| formula | space group | system | functional | remark | result | experimental value |
|---|---|---|---|---|---|---|
| TiOF2 | P4mm | - | r2SCAN+rVV10 | - | computed energy band gap 3.3 eV | TiOF2 (cubic, Pm-3m): band gap = 2.97 eV (powder, UV-Vis diffuse reflectance) |
| GaPdLu | Pnma, No. 62 | - | r2SCAN | - | fraction of incident solar radiation absorbed by a flat surface 38 %; localized surface plasmon resonance quality factor −ε_1/ε_2 at 800 nm 0.46; power reflection coefficient at 800 nm 63 %; luminous transmittance in daylight (10 nm film) 35 % | - |
| tetragonal Pt2Si | - | -1% biaxial strain in the (001) plane | PBEsol | - | basal-plane resistivity due to electron-phonon scattering at 300 K 4.514 μΩ cm; phonon-limited resistivity along the c axis at 300 K 3.347 μΩ cm; λ_e-ph 0.244; electron mean free path at 300 K 35.96 nm | Pt2Si (I4/mmm): resistivity = 35.2 μΩ cm (film, 295 K, four-point probe) |
| PbTlKBr4 | Imma, No. 74 | - | r2SCAN | - | computed energy band gap 3.2 eV | - |
| Rh6ScP4 | P-6m2, No. 187 | - | r2SCAN | - | shear elastic modulus 41 GPa; modulus of elasticity in tension 116 GPa | - |
| AlB2-type ZrB2 | P6/mmm | - | PBEsol | - | bulk resistivity at room temperature 5 μΩ cm | resistivity = 9.2 μΩ cm (hexagonal) |
| AlBN2 | Pna21 | - | r2SCAN | - | B_0 279 GPa | - |
| SrBaTe2 | R-3m, No. 166 | - | PBE | - | D_calc 4.87 g cm⁻³; E_compound − E_competing phases 6 meV/atom; cohesive energy 3.86 eV atom⁻¹ | - |
| Ga3InP4 | P-4m2, No. 115 | - | PBEsol | - | cell volume per atom 21 Å³/atom | - |
| Pd3Pb2Te2 | Pmmn | - | r2SCAN+rVV10 | - | largest principal plasma frequency 3.35 eV; average in-plane plasma frequency 3.28 eV | - |
| AuBaBO3 | Cmcm, No. 63 | - | r2SCAN | - | cell volume per atom 16 Å³/atom | - |
| VW3S5Se3 | P3m1, No. 156 | - | PBEsol | doubtful: it includes the strain energy of another functional's geometry | formation energy -0.8 eV atom⁻¹ | - |
| zinc-blende BAs | - | - | revPBE | - | computed direct gap E_g,dir 3.329 eV | smallest direct gap = 4.12 eV (298 K, ellipsometry) |
| LiBGeS4 | I-4, No. 82 | - | PBEsol | - | B_0 44 GPa | - |
| Pt2Ir4TaSc | P4/mmm, No. 123 | - | PBE | - | D_calc 18.67 g cm⁻³; E_compound − E_competing phases 49 meV/atom; cohesive energy 7.33 eV atom⁻¹; DOS at E_F 0.44 per eV per atom | - |
| NiB2S2 | P-6m2 | no spin | PBE | - | cell volume per atom 12 Å³/atom | - |
| half-Heusler LiInSn | F-43m | - | r2SCAN | - | D_calc 5.26 g cm⁻³; E_compound − E_competing phases -43 meV/atom; cohesive energy 2.71 eV atom⁻¹ | - |
| As2O3 | Fdd2 | - | r2SCAN+D4 | - | cell volume per atom 18 Å³/atom | As2O3 (P21/c): volume = 15.74 Å³/atom (diffraction) |
| Ga4TeSe3 | P2/m, No. 10 | 2D form, 1 layer | PBE+D3(BJ) | - | cleavage energy E_cl 0.3 J/m^2 | - |
| 0.66-micron-thick Al3InAs4 with 1E15/cm³ doping | - | - | VASP (PBE) | - | V_(BR) 29.2 V; log10(J_tunnel) at V_BR -10.4 A/cm²; electric field at α_p = 10⁴ cm⁻¹ 0.480 MV/cm | - |
| ScAu4 | I4/m | - | LDA | - | computed energy band gap 0.0 eV | - |
| InSbO3 | R3m | - | r2SCAN | - | formation energy -1.6 eV atom⁻¹ | - |
| CsSbSe2 | P21/c | - | r2SCAN+rVV10 | - | magnetization M 0.0 μB per atom | - |
| PtNa2P | Cmcm, No. 63 | - | PBEsol | - | D_calc 5.67 g cm⁻³; DOS at E_F 0.62 per eV per atom | - |